First-principles data

## Ag2CrO4 in Fddd
r²SCAN results
gap slope with pressure: -44.7 meV/GPa
calculated gap slope with log volume: 2.46 eV
calculated least direct gap slope with log volume: 2.46 eV
hydrostatic bulk modulus: 55.1 GPa
measured: Ag2CrO4 (Pnma): bulk modulus = 52 GPa (powder, 295 K, X-ray diffraction in a diamond-anvil cell to 3.5 GPa)

## Rb2Mg(SO4)2·6H2O in P21/c
r²SCAN results
gap slope with pressure: 174 meV/GPa
calculated gap slope with log volume: -4.58 eV
calculated least direct gap slope with log volume: -4.60 eV
hydrostatic bulk modulus: 26.4 GPa

## CdAlCl4 in P-1
r²SCAN+rVV10 results
gap slope with pressure: -12.7 meV/GPa
calculated gap slope with log volume: 0.14 eV
calculated least direct gap slope with log volume: -0.39 eV
hydrostatic bulk modulus: 11.1 GPa

## Zn4Cu2Sr9O14 in C2/m
r²SCAN results
gap slope with pressure: 41.7 meV/GPa
calculated gap slope with log volume: -3.85 eV
calculated least direct gap slope with log volume: -3.85 eV
hydrostatic bulk modulus: 92.4 GPa

## Mn3CoO8 in P63mc
r²SCAN+U results
gap slope with pressure: -14.4 meV/GPa
calculated gap slope with log volume: 2.24 eV
calculated least direct gap slope with log volume: 2.16 eV
log moment slope with log volume: 0.61
hydrostatic bulk modulus: 156 GPa

## C10H5F3N4S in P-1
r²SCAN+rVV10 results
gap slope with pressure: -109 meV/GPa
calculated gap slope with log volume: 1.45 eV
calculated least direct gap slope with log volume: 1.17 eV
hydrostatic bulk modulus: 13.3 GPa

## MnFe3Sb2P6O24 in P1
r²SCAN+U results
gap slope with pressure: 37.7 meV/GPa
calculated gap slope with log volume: -1.85 eV
calculated least direct gap slope with log volume: -1.63 eV
log moment slope with log volume: 0.01
hydrostatic bulk modulus: 49.2 GPa

## Ag2Te in P-3m1
r²SCAN+rVV10 results
gap slope with pressure: -25.7 meV/GPa
calculated gap slope with log volume: 0.83 eV
calculated least direct gap slope with log volume: 0.83 eV
hydrostatic bulk modulus: 32.3 GPa
measured: Ag2Te (monoclinic beta-Ag2Te, P21/c): bulk modulus = 66.48 GPa (powder, 300 K, high-pressure XRD)

## NdPS4 in I41/acd
r²SCAN results
remark: 4f levels left out
gap slope with pressure: 38.8 meV/GPa
calculated gap slope with log volume: -1.55 eV
calculated least direct gap slope with log volume: -1.65 eV
hydrostatic bulk modulus: 39.8 GPa

## sinnerite (Cu6As4S9)
r²SCAN results
gap slope with pressure: -35.2 meV/GPa
calculated gap slope with log volume: 2.29 eV
calculated least direct gap slope with log volume: 2.53 eV
hydrostatic bulk modulus: 65.2 GPa

## C14H14CuN4O8 in P-1
r²SCAN+rVV10 results
gap slope with pressure: -18.7 meV/GPa
calculated gap slope with log volume: 0.37 eV
calculated least direct gap slope with log volume: -0.44 eV
hydrostatic bulk modulus: 19.8 GPa

## CuBiAgF6 in C2/c
r²SCAN results
gap slope with pressure: -35.3 meV/GPa
calculated gap slope with log volume: 1.10 eV
calculated least direct gap slope with log volume: 1.02 eV
log moment slope with log volume: 0.11
hydrostatic bulk modulus: 31.2 GPa

## MgCoO(PO4) in P-1
r²SCAN+U results
gap slope with pressure: -12.3 meV/GPa
calculated gap slope with log volume: 1.56 eV
calculated least direct gap slope with log volume: 1.95 eV
log moment slope with log volume: 0.08
hydrostatic bulk modulus: 127 GPa

## lithium borohydride monoammoniate in Pnma
r²SCAN+rVV10 results
gap slope with pressure: 119 meV/GPa
calculated gap slope with log volume: -1.51 eV
calculated least direct gap slope with log volume: -1.51 eV
hydrostatic bulk modulus: 12.7 GPa

## lithium oxide in Pnma
r²SCAN results
gap slope with pressure: 127 meV/GPa
calculated gap slope with log volume: -10.1 eV
calculated least direct gap slope with log volume: -10.1 eV
hydrostatic bulk modulus: 79.9 GPa
measured: bulk modulus = 188 GPa (anti-cottunite)

## mercury tungstate in C2/c
r²SCAN results
gap slope with pressure: -38.2 meV/GPa
calculated gap slope with log volume: 2.41 eV
calculated least direct gap slope with log volume: 1.76 eV
hydrostatic bulk modulus: 63.1 GPa
measured: bulk modulus = 72.7 GPa (powder, high-pressure X-ray diffraction to 16 GPa)

## InYTe3 in Ama2
r²SCAN+rVV10 results
gap slope with pressure: -87.1 meV/GPa
calculated gap slope with log volume: 1.30 eV
hydrostatic bulk modulus: 14.9 GPa

## ZnNiCr4O8 in Cm
r²SCAN+U results
gap slope with pressure: -0.4 meV/GPa
calculated gap slope with log volume: 0.07 eV
calculated least direct gap slope with log volume: 0.05 eV
log moment slope with log volume: 0.22
hydrostatic bulk modulus: 198 GPa

## CaMn2PN in Cmcm
r²SCAN results
gap slope with pressure: -47.4 meV/GPa
calculated gap slope with log volume: 3.34 eV
calculated least direct gap slope with log volume: 2.95 eV
log moment slope with log volume: 1.21
hydrostatic bulk modulus: 70.6 GPa

## OsSmBa2O6 in Fm-3m
r²SCAN results
remark: 4f levels left out; 4f moments left out
gap slope with pressure: -13.3 meV/GPa
calculated gap slope with log volume: 1.99 eV
calculated least direct gap slope with log volume: 1.64 eV
log moment slope with log volume: 0.19
hydrostatic bulk modulus: 150 GPa

## HfMnCa2O6 in P21/c
r²SCAN+U results
gap slope with pressure: 32.2 meV/GPa
calculated gap slope with log volume: -5.93 eV
calculated least direct gap slope with log volume: -5.75 eV
log moment slope with log volume: 0.46
hydrostatic bulk modulus: 184 GPa

## wolframite-type ReMnO4 in P2/c
r²SCAN+U results
gap slope with pressure: -19.0 meV/GPa
calculated gap slope with log volume: 2.43 eV
calculated least direct gap slope with log volume: 1.40 eV
log moment slope with log volume: 0.27
hydrostatic bulk modulus: 128 GPa

## RhAcH6 in R-3m
r²SCAN results
gap slope with pressure: -2.1 meV/GPa
calculated gap slope with log volume: 0.13 eV
calculated least direct gap slope with log volume: 2.37 eV
hydrostatic bulk modulus: 64.3 GPa

## Cr2VS4 in C2/m
r²SCAN results
gap slope with pressure: -16.9 meV/GPa
calculated gap slope with log volume: 1.35 eV
calculated least direct gap slope with log volume: 1.25 eV
log moment slope with log volume: 0.48
hydrostatic bulk modulus: 79.9 GPa